DFT results

With HSE, we obtain for AgCl6CsZn2 (C2/c) a theoretical band gap of 4.27 eV.
Calculations on KSe (P-6m2) (using the RbSe cell parameters) with HSE yield a theoretical band gap of 1.61 eV.
With r²SCAN, we obtain for Fe2Ga2IrRuTi2 (P-4m2) a theoretical band gap of 0.00 eV.
With r2SCAN0, we obtain for ordered Cd0.5Zn0.5Se (P-4m2) ((001)-plane biaxial strain: -2%) a theoretical band gap of 2.75 eV. In experiments on unstrained Cd0.5Zn0.5Se (alloy, F-43m), the band gap is 2.1 eV (experimental value quoted from Adachi's 2009 compilation).
Calculations on a chemically disordered alloy of CdS0.9Te0.1 (P63mc) with HSE yield a theoretical band gap of 1.98 eV.
Calculations on Ba2Cr3O7Y (Pmmm) with HSE yield a theoretical band gap of 1.51 eV.
With LDA, we obtain for NTi2Zn MAX phase (-2.4% uniaxial deformation along [1-100]) a theoretical band gap of 0.00 eV.
Calculations on BaGa2Ge2 (I4/mmm) (on the lattice of BaSn2Ge2) with GGA-PBEsol yield a theoretical band gap of 0.00 eV.